Measured properties

Measurements on CaCrP2O7 (P-1, Z = 2, diffraction) yield a unit cell volume of 260.6 Å³. By experiment, one obtains for CrPO4 (Imma, 72 atoms per cell, diffraction) a unit cell volume of 845.6 Å³. Measurements on CaAl12O19 (hibonite (magnetoplumbite type), P63/mmc, Z = 2) yield a unit cell volume of 586.9 Å³. Measurements on K2NaRhF6 (Fm-3m, 40 atoms per cell, powder, diffraction) yield a unit cell volume of 584.7 Å³.